Simulation summary

Crystal & Symmetry & System & Method & Remark & Highest zone-center phonon [cm-1] & experiment \\
\hline
RuC4O4F6 & P-1 & - & r2SCAN+rVV10 & without LO-TO splitting & 1639 & - \\
Pt2Si & I4/mmm & +1.8% shear strain between [110] and [001] & DFT-HSE06 & without LO-TO splitting & 340 & - \\
Cd1 Li2 S1 Se1 Sn1 Te2 & Cm & - & PET-MAD-S 1.6 (machine-learned potential) & without LO-TO splitting & 375 & - \\
H6 Na1 Ru1 Sc1 & F-43m & on the lattice of NaYRuH6 & DFT-r2SCAN & without LO-TO splitting & 1885 & - \\
RbIrF6 (rubidium hexafluoroiridate(V)) & R-3m & - & DFT-PBEsol & without LO-TO splitting & 649 & - \\
Al4 As3 In2 N3 & P3m1 & on the lattice of In2Al4N3P3 & MACE-MPA-0 (machine-learned potential) & without LO-TO splitting & 718 & - \\
Cu4TiSe4 & I-42m & - & DFT-r2SCAN & without LO-TO splitting & 331 & - \\
Ne (neon) & Pm-3n & - & r2SCAN+D3(BJ) & doubtful: two programs disagree under rVV10; without LO-TO splitting & 148 & - \\
Cd1 Pb4 S1 Te4 & R-3m & - & CHGNet 0.3.0 (machine-learned potential) & without LO-TO splitting & 196 & - \\
Al1 As2 Ga2 P1 & I-4m2 & - & SevenNet-l3i5 (machine-learned potential) & without LO-TO splitting & 358 & - \\
Mo1 Re1 S1 Se3 & P3m1 & - & rVV10 & without LO-TO splitting & 403 & - \\
B3 N1 P2 & P3m1 & - & PET-OMat-S (machine-learned potential) & without LO-TO splitting & 968 & - \\
Al1 Ga1 In2 P4 & P3m1 & at 2 GPa & DFT-PBEsol & without LO-TO splitting & 444 & - \\
MnTe2O5 & P42/nbc & - & r2SCAN+U & without LO-TO splitting & 769 & - \\
Al2 In3 N4 Sb1 & R3m & - & DFT-PBEsol & without LO-TO splitting & 737 & - \\
PbSnO3 (lead metastannate) & R-3 & - & PET-OMAD-S (machine-learned potential) & doubtful: it relaxed to a cell whose proportions differ from the given one's by over 8%; without LO-TO splitting & 593 & - \\
Au1 Mo1 Ta2 & Fm-3m & - & BEEF-vdW & without LO-TO splitting & 194 & - \\
O6 Pb1 Sn1 Y2 & R-3 & - & PET-MAD-S 1.6 (machine-learned potential) & without LO-TO splitting & 638 & - \\
Co3 Fe5 Ti1 & Imm2 & - & SevenNet-l3i5 (machine-learned potential) & without LO-TO splitting & 326 & - \\
N & P63/mmc & at 0.5 GPa & PBEsol+D3(BJ) & without LO-TO splitting & 2372 & N2 (Pa-3) at ambient pressure: highest zone-centre phonon = 2328 cm⁻¹ (Raman) \\
Pb2 S1 Se1 Te2 Zn2 & Pm & - & DFT-PBEsol & without LO-TO splitting & 270 & - \\
NaLiZnPbSe4 & Pc & - & DFT-r2SCAN & without LO-TO splitting & 325 & - \\
Ag5CoF8 & I-4 & - & r2SCAN+U & has imaginary modes; without LO-TO splitting & 391 & - \\
NaSmCoWO6 & P21 & - & r2SCAN+U & without LO-TO splitting & 854 & - \\
O6 Pd1 Ru1 Sr1 & P312 & - & DFT-r2SCAN & has imaginary modes; without LO-TO splitting & 682 & - \\
LaCo2Al2B & P4/mmm & - & DFT-PBEsol & without LO-TO splitting & 580 & - \\
F2 Rb1 & I4/mmm & +2% uniaxial strain along [100] & DFT-HSE06 & without LO-TO splitting & 430 & - \\
Mo1 V7 & I4/mmm & - & DFT-HSE06 & without LO-TO splitting & 289 & - \\
Cu1 O8 Rh1 S2 & C2/m & - & DFT-r2SCAN & without LO-TO splitting & 1199 & - \\
Bi4Sb2Se3 & P-3m1 & on the lattice of Bi4As2Se3 & DFT (LDA) & without LO-TO splitting & 171 & - \\
Al4 Au1 Ga2 La1 & P4/mmm & - & DFT-PBEsol & without LO-TO splitting & 340 & - \\
Au4 In3 Sb2 Sn3 & R3m & - & PET-OMAD-S (machine-learned potential) & without LO-TO splitting & 128 & - \\